Mn1 O2 Se2 Y2 (space group Cmc21, No. 36) was studied in r2SCAN, where its electron m* (∥ a) equals 2.4 m_0, its me* along b equals 2.9 m_0 and its effective mass of electrons along the crystallographic c axis equals 38 m_0. Within r2SCAN+rVV10, C12H19Cl3O3Si2 (space group P-1) is found to have an energy above the ground-state hull of 258 meV per atom, an energy of cohesion of 4.45 eV/atom and a crystal density of 1.53 g/cm3. Experiment gives Co2Si (Pnma) a formation enthalpy of -123 kJ/mol, or -0.4249 eV/atom (powder, 298 K, Knudsen effusion mass spectrometry). alpha-Co2Si was studied in revTPSS, where its ΔEf equals -0.54 eV/atom. Within r2SCAN, CoPd2Se4 (space group Imma) is found to have a 3d-projected local density of states at the Fermi level per eV per cobalt atom of 0.44, a 4d-projected local density of states at the Fermi level per eV per palladium atom of 0.35 and a 4p-projected local density of states at the Fermi level per eV per selenium atom of 0.39. Within r2SCAN, Lu3 O7 Ta1 (space group Cmcm, No. 63) is found to have a minimum Ta–O interatomic distance of 1.94 angstrom and a minimum Lu–O interatomic distance of 2.16 angstrom. Within r2SCAN, Cu2InGaSeS3 (space group P1) is found to have a crystal density of 4.90 g/cm3, an energy relative to competing phases of 14 meV per atom and an energy of cohesion of 3.69 eV/atom. Within PBEsol, Ag1 Ca1 Pd1 Sn2 (space group F222, No. 22) (F222 ordering) is found to have a density of states N(E) averaged over approximately EF ± 0.4 eV of 0.447 states/eV per atom and a relative energy E_rel (reference: I-4m2 ordering) of -9.089 meV per atom. A carbon substitutional on oxygen in O8 Sr1 Te3 (space group P42/m, No. 84) (8k site at (0.19, 0.59, 0.19)) was studied in r2SCAN with HSE06 band edges (remark: further charges may be stable), where its (+4/+3) thermodynamic transition level above the valence band edge equals 0.74 eV, its (+4/+3) thermodynamic transition level below the conduction band edge equals 2.98 eV, its (+3/+2) thermodynamic transition level above the valence band edge equals 1.02 eV, its (+3/+2) thermodynamic transition level below the conduction band edge equals 2.70 eV, its (+2/+1) thermodynamic transition level above the valence band edge equals 2.20 eV and its (+2/+1) thermodynamic transition level below the conduction band edge equals 1.52 eV.